First-principles data

| crystal | symmetry | theory | result | observed |
|---|---|---|---|---|
| Tl₃PbNi₂F₉ | P-3m1, #164 | r2SCAN+U | highest spin moment in any atom-centred sphere 1.73 Bohr magnetons | - |
| Y₃CrAl₃Ge₂ | P-62m, #189 | r2SCAN | highest spin moment in any atom-centred sphere 3.03 Bohr magnetons | - |
| ZrVAt₆ | P-31m, #162 | r2SCAN+rVV10 | highest spin moment in any atom-centred sphere 2.56 Bohr magnetons | - |
| Sr₃FeN₃ | P6₃/m, #176 | r2SCAN | highest spin moment in any atom-centred sphere 1.69 Bohr magnetons | - |
| CrFeRh | I4mm, #107 | r2SCAN | highest spin moment in any atom-centred sphere 3.12 Bohr magnetons | - |
| La₂ScMg | Imm2, #44 | r2SCAN | highest spin moment in any atom-centred sphere 0.17 Bohr magnetons | - |
| Sr3YbRhO6 | R-3c | r2SCAN | highest spin moment in any atom-centred sphere 0.84 Bohr magnetons | - |
| FeRh₆Ga | C2/m, #12 | r2SCAN | highest spin moment in any atom-centred sphere 3.36 Bohr magnetons | - |
| BaMn₂Sb₂ | I4/mmm, #139 | r2SCAN+rVV10 | highest spin moment in any atom-centred sphere 4.12 Bohr magnetons | ordered moment 3.83 μB (tetragonal ThCr2Si2-type, single crystal, for Mn, 6 K, single-crystal neutron diffraction) |
| Pb₂VO(PO₄)₂ | P2₁/c, #14 | r2SCAN+U | highest spin moment in any atom-centred sphere 0.72 Bohr magnetons; energy of the most stable non-altermagnetic spin configuration with respect to the most stable altermagnetic one -0.1 meV per magnetic atom | ordered moment 0.68 μB (for V, at 1.5 K, by neutron diffraction, on a single crystal) |
| GaVSe3 | P21/m | r2SCAN+rVV10 | highest spin moment in any atom-centred sphere 1.85 Bohr magnetons | - |
| UFeGa₅ | P4/mmm, #123 | r2SCAN | highest spin moment in any atom-centred sphere 2.26 Bohr magnetons | - |
| Ta7S12 | C2/m | r2SCAN+rVV10 | highest spin moment in any atom-centred sphere 0.44 Bohr magnetons | - |
| CePtSi | I4₁md, #109 | r2SCAN | highest spin moment in any atom-centred sphere 0.86 Bohr magnetons; energy of the most stable non-altermagnetic spin configuration with respect to the most stable altermagnetic one -22 meV per magnetic atom | - |
| Sr₃CoRu₂O₉ | P-3m1, #164 | r2SCAN+U | highest spin moment in any atom-centred sphere 2.62 Bohr magnetons | - |
| Na2Cr2NpS6 | C2/m | r2SCAN | highest spin moment in any atom-centred sphere 2.91 Bohr magnetons | - |
| RuRh₂Pt₆ | C2/m, #12 | r2SCAN | highest spin moment in any atom-centred sphere 1.01 Bohr magnetons | - |
| FeOF | P21/c | r2SCAN+U | highest spin moment in any atom-centred sphere 3.81 Bohr magnetons; mean spin splitting ⟨ΔEs⟩ of the filled bands (topmost 1 eV) 0.072 eV; avg. spin splitting (CBM to CBM + 1 eV) 0.023 eV; energy of the most stable non-altermagnetic spin configuration with respect to the most stable altermagnetic one 12 meV per magnetic atom | FeOF (tetragonal, P42/mnm): ordered moment 4.8 μB (for Fe, neutron diffraction) |
| LiMnBr₃ | P2₁/m, #11 | r2SCAN+U+rVV10 | highest spin moment in any atom-centred sphere 4.49 Bohr magnetons | - |
| ZnNiGeO₄ | P4₁22, #91 | r2SCAN+U | highest spin moment in any atom-centred sphere 1.70 Bohr magnetons; energy of the most stable non-altermagnetic spin configuration with respect to the most stable altermagnetic one -5.8 meV per magnetic atom | - |
| CoTa₂S₆ | C2/m, #12 | r2SCAN+rVV10 | highest spin moment in any atom-centred sphere 1.01 Bohr magnetons | - |
| Ni(IO₃)₂ | P2₁, #4 | r2SCAN | highest spin moment in any atom-centred sphere 1.65 Bohr magnetons; energy of the most stable non-altermagnetic spin configuration with respect to the most stable altermagnetic one -1.5 meV per magnetic atom | - |
| Co₄Ga₃Sn | R-3m, #166 | r2SCAN | highest spin moment in any atom-centred sphere 0.99 Bohr magnetons | - |
| Ag₂ZnFeF₇ weberite | - | r2SCAN+U | highest spin moment in any atom-centred sphere 4.06 Bohr magnetons; mean spin splitting ⟨ΔEs⟩ of the filled bands (topmost 1 eV) 0.004 eV; avg. spin splitting (CBM to CBM + 1 eV) 0.005 eV; energy of the most stable non-altermagnetic spin configuration with respect to the most stable altermagnetic one 0.5 meV per magnetic atom | - |